DFT results

B2 Ba2 Mn1 O6 (space group No. 12), ferromagnetically ordered; r²SCAN (remark: doubtful); hole eff. mass (directional harmonic avg.) 1.898 m_e
Au1 K5 O2 Te1 (space group No. 123); r²SCAN; hole eff. mass (directional harmonic avg.) 2.067 m_e
Br6 Ca1 Pb1 Rb2 (space group No. 225), constrained to the Cs₂CaPbBr₆ lattice; GGA-PBEsol; hole eff. mass (directional harmonic avg.) 1.039 m_e
SnZnO2 (space group I41/amd); r²SCAN (remark: doubtful: the gap is so narrow that the bands may be inverted); hole eff. mass (directional harmonic avg.) 0.136 m_e
VPb2Br6 (space group C2/m); rVV10; hole eff. mass (directional harmonic avg.) 1.686 m_e; shear modulus (VRH average) 11.73 GPa; E_VRH 30.65 GPa; highest spin moment of any atom 2.628 μ_B; VRH Poisson's ratio 0.307
Ca1 O7 Si2 Sn1 (space group No. 5); r²SCAN+D3(BJ) (remark: doubtful); hole eff. mass (directional harmonic avg.) 2.719 m_e
Cd2 Ga1 Li1 S4 (space group No. 121); GGA-PBEsol; hole eff. mass (directional harmonic avg.) 0.460 m_e; shear modulus (VRH average) 19.17 GPa; E_VRH 51.20 GPa; elastic constant C11 67.77 GPa; elastic constant C12 41.16 GPa
wolframite-type ScTaO4 (space group P2/c), -1.2% uniaxial strain along [010]; GGA-PBEsol (remark: doubtful); hole eff. mass (directional harmonic avg.) 2.395 m_e
CoAsO4 (space group C2/m); r²SCAN+rVV10 (remark: doubtful); hole eff. mass (directional harmonic avg.) 4.018 m_e
Ba1 N2 Zr1 (space group No. 122); LDA; hole eff. mass (directional harmonic avg.) 0.901 m_e
Cd1 Mg1 S1 Se1 (space group No. 109); N12-SX; hole eff. mass (directional harmonic avg.) 0.408 m_e; highest phonon frequency at q = 0 for the cell used in the calculation 270.1 cm-1
Na2MoF5 (space group P4/mmm); r²SCAN+SOC (remark: not the ground state; doubtful); hole eff. mass (directional harmonic avg.) 2.585 m_e
Cl2 Ge1 H2 (space group No. 12); MS2 (remark: doubtful); hole eff. mass (directional harmonic avg.) 3.593 m_e
C11H12FAtN4O3 (space group P1); LDA; hole eff. mass (directional harmonic avg.) 2.082 m_e
Al1 In3 O6 (space group No. 187); GGA-PBEsol (remark: doubtful); hole eff. mass (directional harmonic avg.) 4.297 m_e
As1 Ba2 F2 Mg2 Sb1 (space group No. 99); MGGAC (remark: doubtful); hole eff. mass (directional harmonic avg.) 0.600 m_e
Mg2 Se1 Te1 (space group No. 166); GGA-PBEsol; hole eff. mass (directional harmonic avg.) 0.297 m_e; shear modulus (VRH average) 37.42 GPa; E_VRH 92.12 GPa; elastic constant C11 106.1 GPa; elastic constant C12 31.86 GPa
B1 Ga1 N2 (space group No. 187), at p = 3 GPa; HSE06+D3 (remark: doubtful); hole eff. mass (directional harmonic avg.) 0.527 m_e
As3 Ca3 Mg6 N1 Sb2 (space group No. 157); BEEF-vdW; hole eff. mass (directional harmonic avg.) 0.384 m_e
Hf1 O6 Pb1 Sr2 (space group No. 146); r²SCAN (remark: doubtful); hole eff. mass (directional harmonic avg.) 1.077 m_e
HP1-SiS₂ (space group No. 14), -3.6% strain applied along the [001] axis; vdW-DF-C09 (remark: doubtful); hole eff. mass (directional harmonic avg.) 1.132 m_e
Na2PtC6N6 (space group P-31m), +0.5% biaxial strain in the (0001) plane; SCAN (remark: doubtful); hole eff. mass (directional harmonic avg.) 3.916 m_e
Br4 Cs1 Hf1 I2 Rb1 (space group No. 8); LDA (remark: doubtful); hole eff. mass (directional harmonic avg.) 1.186 m_e
Bi2 O2 Se1 (space group No. 139), +0.75% shear, axes [001] and [100]; LAK (remark: doubtful); hole eff. mass (directional harmonic avg.) 0.577 m_e [expt.: unstrained Bi2 O2 Se1 (I4/mmm): hole mass = 2.41 m_e (single crystal, longitudinal, ARPES)]